crystal, space group, system, observed, theory, remark, result
As4S3Se3, "Cm, No. 8", -, -, G0W0 from r2SCAN (with r2SCAN's spin-orbit coupling added), -, minimum vertical band gap from one-shot GW with spin-orbit coupling 1.46 eV; computed energy difference between the lowest direct and fundamental quasiparticle gaps (G₀W₀ including spin–orbit coupling) 0.20 eV
Li2AgThCl8, P-1, -, -, r2SCAN+rVV10, -, convex hull distance ΔE_hull 77 meV per atom; cohesive energy per atom 3.79 eV/atom; mass density 3.63 g/cm^3; formation enthalpy with spin-orbit coupling -1.854 eV/atom
CdInBr3, Pnma, -, -, r2SCAN+rVV10, -, CBM effective mass 0.77 m₀
Ca2Ir4GaP3, P-4m2, -, -, r2SCAN, -, Ca 3d partial density of states at the Fermi level per eV per Ca atom 0.21; Ir 5d partial density of states at the Fermi level per eV per Ir atom 0.28; Ga 4s partial density of states at the Fermi level per eV per Ga atom 0.047; Ga 4p partial density of states at the Fermi level per eV per Ga atom 0.30; P 3p partial density of states at the Fermi level per eV per P atom 0.18
C10H11BrClNO3, "P2_1, No. 4", -, -, r2SCAN + SOC, -, valence-band spin splitting 40 meV; VB spin-splitting coefficient α 0.25 eV Å; energy separation of the spin-split conduction bands 3 meV
1T-MoS2, -, (10-12) slab, -, r2SCAN+rVV10, perhaps lowered by a distortion, surface energy 0.31 J/m²
a-Cu67Ta28Si5 (at.%), -, -, -, r2SCAN, a learned potential made the glass, ρ 11.513 g/cm^3; average number of nearest neighbors per atom 12.157; average nearest-neighbor bond length 2.669 Å; per-atom formation energy 0.099 eV/atom
MgRu5Si4, "P4/mmm, No. 123", -, -, r2SCAN, -, DOS at the Fermi level 0.34 per eV per atom
MgSmTl, "P-62m, No. 189", free holes, -, r2SCAN + SOC, "The undoped crystal's own electrons and holes change the coefficient by 10 μV/K or more up to 10²⁰ per cm³ at 300 K, up to 10²⁰ at 600 K and up to 10²¹ at 900 K, and the second set's often at heavier doping and lower temperature too. Those values, of which some even have their sign reversed, hang on the overlap, and on giving electrons and holes the same relaxation time. r2SCAN can close a real gap. In the DFT code and without spin-orbit coupling, HSE06 gives these bands no gap", maximum PF/τ at room temperature 5.2 ×10¹⁰ W/(m K² s); maximum PF/τ at 600 K 11 ×10¹⁰ W/(m K² s); maximum PF/τ at 900 K 14 ×10¹⁰ W/(m K² s)
Ca2OSc2Sn2, "I4/mmm, No. 139", -, -, r2SCAN, -, Im ε_inter at ħω = 0.5 eV 13; Im ε_inter at ħω = 0.75 eV 16; Im ε_inter at ħω = 1 eV 13; Im ε_inter at ħω = 1.25 eV 12; Im ε_inter at ħω = 1.5 eV 13; Im ε_inter at ħω = 2 eV 13
RbTa3O6(TeO3)2, Pbcm, -, -, r2SCAN, -, energy separation ΔE to the next valence band 0.00 eV
MgAlO(PO4), P21/c, -, -, r2SCAN, -, Froehlich coupling parameter of the electron polaron 2.14; e⁻ polaron binding energy 177 meV; polaronic electron mass 0.75 m₀; hole Fröhlich parameter α_h 7.85; mean polar LO phonon energy 81 meV
AuSn/6H-SiC(000-1) Schottky contact, -, -, -, r2SCAN, -, specific interface energy γ_i 1.56 J/m²
Co2PtPd, P4/nmm, -, -, SevenNet-l3i5 (machine-learned potential), without LO-TO splitting, highest optical phonon frequency at Γ 267 cm⁻¹
(NH4)2CuBr4·2H2O, "P4_2/mnm, No. 136", -, -, HSE06, -, computed bandgap 2.81 eV
IrTi, "P4/mmm, No. 123", -, "a = 2.948, c = 3.499 Å (diffraction)", r2SCAN, -, "mass density 13.41 g/cm^3; average nearest-neighbour interatomic distance 2.701 Å; cell parameter a 2.927 Å; lattice constant c 3.471 Å; ⟨d_NN⟩ (Ir site, 12-fold coordination) 2.776 Å"
NiPdSi, P-62m, -, -, r2SCAN, -, cell volume per atom 12.4 Å3/atom
Ba2Cu2S3, C2/m, electrons, -, r2SCAN + SOC, "The undoped crystal's own electrons and holes change the coefficient by 10 μV/K or more up to 10¹⁹ per cm³ at 900 K, and the second set's often at heavier doping and lower temperature too. Those values hang on the gap, and on giving electrons and holes the same relaxation time. r2SCAN usually makes a gap too narrow. HSE06 gives these bands a gap of 1.49 eV", maximum PF/τ at room temperature 5.6 ×10¹⁰ W/(m K² s); maximum PF/τ at 600 K 15 ×10¹⁰ W/(m K² s); maximum PF/τ at 900 K 27 ×10¹⁰ W/(m K² s)
S2Se3Y6Zn, "C2/m, No. 12", -, -, r2SCAN, -, centroid of the occupied S 3p PDOS (E_F = 0) -5.30 eV
Ca3P2Pd, "Pnma, No. 62", -, -, r2SCAN, -, cell volume per atom 22.6 Å3/atom
AgS2Sc, "P-3m1, No. 164", Vac_Ag center, -, HSE06, -, ε(0/−) − E_v 0.01 eV; E_c − ε(0/−) 1.92 eV
Mg2PoS, "I-42d, No. 122", -, -, r2SCAN shifted to the HSE06 gap + SOC, -, computed absorption threshold measured from the band-gap energy 0.14 eV; optical absorption edge at 10 μm⁻¹ (direct transitions only) 3.30 eV; direct absorption coefficient at 589 nm 0.78 per μm; theoretical maximum power conversion efficiency of a 0.5 μm thick solar cell from direct absorption 18.5 %
amorphous HfSiO4, -, "Ti on Si's site, mean over sites, Fermi level at the valence band's top, against ω-Ti and Si", -, r2SCAN, the same calculation in HSE06 failed its lab check; a learned potential made the glass, E_f (q = +1) -0.36 eV; E_f (q = 0) -0.37 eV; E_f (q = -1) 3.79 eV; E_f (q = -2) 8.06 eV
L12 Pd3Pt, Pm-3m, -, -, r2SCAN, -, EFG V_zz (Pd) -1.29 ×10²¹ V/m²; electric field gradient asymmetry η at the palladium nucleus 0.00; Pd quadrupolar coupling constant C_Q (absolute value) 20.6 MHz; Pd NQR frequency ν_NQR (highest line) 6.18 MHz; EFG V_zz (Pt) 0.00 ×10²¹ V/m²
FeP8W, "P-31c, No. 163", -, -, r2SCAN, -, Im ε_inter at ħω = 0.5 eV 16; Im ε_inter at ħω = 0.75 eV 16; Im ε_inter at ħω = 1 eV 9.7; Im ε_inter at ħω = 1.25 eV 10; Im ε_inter at ħω = 1.5 eV 17; Im ε_inter at ħω = 2 eV 15
HgMgO2, "Pmmn, No. 59", -, -, SevenNet-l3i5 (machine-learned potential), -, cell volume per atom 12.8 Å3/atom
AcAl3B4O12, "R32, No. 155", -, -, r2SCAN, -, energy separation ΔE to the next valence band 0.38 eV
hexagonal BiRb3, -, -, -, HSE06 + SOC, -, equilibrium electron-hole pair density of the undoped crystal at room temperature 6.2e+18 cm^-3; equilibrium electron-hole pair density of the undoped crystal at 600 K 2.2e+19 cm^-3; equilibrium electron-hole pair density of the undoped crystal at 900 K 4.6e+19 cm^-3
As6Sc5Y, "C2/m, No. 12", -, -, r2SCAN, -, average atomic basin volume of yttrium from Bader analysis 14.8 Å³; average atomic basin volume of scandium from Bader analysis 11.2 Å³; average atomic basin volume of arsenic from Bader analysis 30.7 Å³
Ni3Ti5, "P4/mmm, No. 123", "(110) slab, 4.2 Å slab", -, LDA, doubtful: it includes the strain energy of another functional's geometry, surface energy 2.13 J/m²
InMo3Se3, "P6_3/m, No. 176", -, -, r2SCAN + SOC, "The undoped crystal's own electrons and holes change the coefficient by 10 μV/K or more up to 10²⁰ per cm³ at 300 K, up to 10²⁰ at 600 K and up to 10²⁰ at 900 K, and the second set's often at heavier doping and lower temperature too. Those values, of which some even have their sign reversed, hang on the overlap, and on giving electrons and holes the same relaxation time. r2SCAN can close a real gap. HSE06 gives these bands no gap", undoped Seebeck coefficient at 600 K in the density-of-states scattering model 1 μV K⁻¹
C4H2CdN2O2, "C2/c, No. 15", -, -, r2SCAN+rVV10, -, shear modulus μ 10.0 GPa; E 27.7 GPa; Poisson's coefficient ν 0.39; mass density 3.25 g/cm^3; bulk modulus 33.1 GPa; universal anisotropy index (5G_V/G_R + K_V/K_R − 6) 17